Calculated properties

Task: estimate the r2SCAN+rVV10 result for AcTl$_3$Sb$_2$Te$_6$ [#12].
Answer: field gradient Vzz (Ac) 8.35 ×10²¹ V/m², field gradient's asymmetry (Ac) 0.59, field gradient Vzz (Sb) -2.88 ×10²¹ V/m², field gradient's asymmetry (Sb) 0.42, quadrupole coupling size (Sb) 37.8 MHz and highest NQR line (Sb) 11.0 MHz

Task: estimate the r2SCAN+rVV10 result for a-Se$_{78}$Sb$_{17}$Sn$_5$ (remark: a learned potential made the glass).
Answer: static dielectric constant 14.3

Q: What does r2SCAN shifted to the HSE06 gap give for PbCdF4 [P4/mmm]?
A: The refractive index at long wavelengths is 1.73, the electronic permittivity is 3.00, the refractive index at 589 nm is 1.76, the birefringence at long wavelengths is 0.011, the birefringence at 589 nm is 0.011 and the Abbe number is 39.

Q: What does r²SCAN give for Zn$_2$CuBaF$_8$ [#2]?
A: The effective density of valence states at 300 K is 1e+21 per cm³, the distance to the next valence band of its spin is 0.78 eV and the distance to the valence top of the other spin is 0.70 eV.

Q: What does vdW-DF3-opt1 give for SnInCu [#131]?
A: The density of states within about 0.2 eV of the Fermi level is 0.338 states/eV per atom.

Task: estimate the HISS result for CuPt$_2$Ir [#47].
Answer: lowest optical phonon at the zone centre (negative if imaginary) 92.60 cm⁻¹

Q: What does r²SCAN give for Cr$_3$Tl$_2$Se$_6$ [#12]?
A: The field gradient Vzz (Tl) is -11.7 ×10²¹ V/m² and the field gradient's asymmetry (Tl) is 0.16.

Task: estimate the r²SCAN result for Y2Rh2Si [C2/c].
Answer: field gradient Vzz (Y) 7.39 ×10²¹ V/m², field gradient's asymmetry (Y) 0.91, field gradient Vzz (Rh) 14.1 ×10²¹ V/m², field gradient's asymmetry (Rh) 0.92, field gradient Vzz (Si) -2.61 ×10²¹ V/m² and field gradient's asymmetry (Si) 0.04

Q: What does r²SCAN give for ZnPt$_2$Mg [#65]?
A: The states at Fermi level with spin-orbit coupling is 0.21 per eV per atom and the cohesive energy with spin-orbit coupling is 4.10 eV/atom.

Q: What does HSE06 give for NH$_4$CuPO$_4$·H$_2$O [#31]?
A: The sizes of the largest moments within atomic spheres (Cu) is 0.80 μB.

Task: estimate the r²SCAN result for Cu$_3$Ni [#166].
Answer: bulk modulus 179 GPa

Q: What does SevenNet-l3i5 (machine-learned potential) give for a (11$\bar{2}$0)-oriented surface of AgYOSe [#166] (3.9 Å film)?
A: The surface energy is 0.47 J/m2.

Q: What does r2SCAN + spin-orbit coupling give for C$_{12}$H$_{12}$CdN$_4$O$_5$S [#2]?
A: The valence spin splitting is 0.00 meV, the valence spin splitting coefficient α is 0.00 eV Å, the conduction spin splitting is 0.00 meV and the conduction spin splitting coefficient α is 0.00 eV Å.

Q: What does r2SCAN+rVV10 give for C$_{15}$H$_{11}$I$_2$MnN$_3$ [#15]?
A: The volume is 12.2 Å³/atom.

Task: estimate the r²SCAN result for Mg$_2$CaSi$_2$ [#139].
Answer: interband ε2 (3 eV) 13 and interband ε2 (5 eV) 7.5

Q: What does r2SCAN+DMFT at 600 K with a fixed double counting give for Cu13CrGe3S16 [P-43n]?
A: The magnetic ions' share of the states at the poorer edge of the gap by DMFT, taken as 0 if there is no gap or a wide band sets it is 0.00 %.

Task: estimate the HSE06+D3 result for C$_2$H$_6$Cd [#14].
Answer: volume 10.9 Å³/atom
As measured, it has a volume of 11.16 Å³/atom (150 K, diffraction).

Task: estimate the r2SCAN+rVV10 result for C$_{16}$H$_{20}$N$_2$O$_6$ [#2].
Answer: field gradient Vzz (N) 4.17 ×10²¹ V/m², field gradient's asymmetry (N) 0.19, quadrupole coupling size (N) 2.06 MHz and highest NQR line (N) 1.64 MHz

Task: estimate the r²SCAN result for Al$_2$Mg$_2$BaN$_4$ [#8].
Answer: rms displacement along one axis at 0 K (Ba) 0.035 Å, rms displacement along one axis at 0 K (Mg) 0.049 Å, rms displacement along one axis at 0 K (Al) 0.043 Å and rms displacement along one axis at 0 K (N) 0.053 Å

Q: What does HSE06 give for Rb4Ce3SmS8 [R-3m] (remark: 4f levels left out)?
A: The calculated band gap is 2.96 eV.

Task: estimate the HSE06 result for W-site Cr (Cr$_{\mathrm{W}}$) in tungstenite (tungsten disulphide) [#194].
Answer: relaxation energy (electron capture at charge 0) 0.14 eV, mean phonon energy (electron capture at charge 0) 23 meV and lower bound on the Huang Rhys factor (electron capture at charge 0) 6.1

Q: What does r²SCAN give for Li$_2$NaSb [#225] (at 300 K)?
A: The lattice thermal conductivity is 3.7 W/(m K), the isotopically pure lattice thermal conductivity is 3.8 W/(m K), the lattice thermal conductivity in 100 nm grains is 3.1 W/(m K), the lattice thermal diffusivity is 1.9 mm²/s, the isochoric heat capacity is 1.92 MJ/(m³ K) and the heat capacity weighted anharmonic linewidth percent of frequency is 2.0.

Q: What does r²SCAN give for C15 Laves phase CeMg2 [Fd-3m]?
A: The density is 3.78 g/cm³.
When it is measured, the density is 3.907 g/cm³.

Task: estimate the r²SCAN result for GaCa$_3$As$_3$ [#62] (at 600 K).
Answer: frequency below which heat is carried (50%) 53 cm-1 and frequency below which heat is carried (90%) 124 cm-1